{"compound": "tetragonal YScV2O8", "space_group": "I-4m2, tetragonal", "method": "DFT (r2SCAN)", "ordinary refractive index": 2.007, "refractive index nc (E ∥ c)": 2.209}
{"compound": "rhombohedral Ba3Ho4O9", "space_group": "R32, rhombohedral", "method": "DFT (r2SCAN)", "ordinary refractive index": 1.972, "refractive index nc (E ∥ c)": 2.001}
{"compound": "hexagonal WS2", "space_group": "P-6m2, hexagonal", "observed": "WS2 (P63/mmc): refractive index 3.75 (at 1550 nm, in the basal plane, spectroscopic ellipsometry); WS2 (layered, uniaxial, P63/mmc): refractive index 2.44 (at 1550 nm, along c, spectroscopic ellipsometry)", "method": "r2SCAN and r2SCAN+rVV10", "ordinary refractive index": 3.583, "refractive index nc (E ∥ c)": 2.191}
{"compound": "tetragonal CaAg2SiTe4", "space_group": "I-42m, tetragonal", "method": "r2SCAN and r2SCAN+rVV10", "ordinary refractive index": 2.731, "refractive index nc (E ∥ c)": 2.736}
{"compound": "monoclinic HgZn2Te3", "space_group": "Cc, monoclinic", "method": "r2SCAN and r2SCAN+rVV10", "refractive index for light polarized at θ = 39° from z and φ = 180° from x": 3.030, "refractive index for polarisation parallel to the b-axis": 3.049, "refractive index for light polarized at θ = 51° from z and φ = 0° from x": 3.069}
{"compound": "hexagonal WTe2", "space_group": "P-6m2, hexagonal", "method": "DFT (r2SCAN)", "ordinary refractive index": 4.119, "refractive index nc (E ∥ c)": 2.583}
{"compound": "tetragonal ordered Mg0.5Cd0.5SnP2", "space_group": "I-4, tetragonal", "method": "DFT (r2SCAN)", "ordinary refractive index": 3.012, "refractive index nc (E ∥ c)": 3.067}
{"compound": "orthorhombic Bi(HSeO3)(SeO3)", "space_group": "Cmc2_1, orthorhombic", "method": "r2SCAN and r2SCAN+rVV10", "refractive index for light polarized along the a axis": 1.964, "refractive index for polarisation parallel to the b-axis": 1.782, "refractive index nc (E ∥ c)": 1.714}
{"compound": "trigonal HgGeS", "space_group": "P3m1, trigonal", "method": "r2SCAN and r2SCAN+rVV10", "ordinary refractive index": 3.487, "refractive index nc (E ∥ c)": 2.989}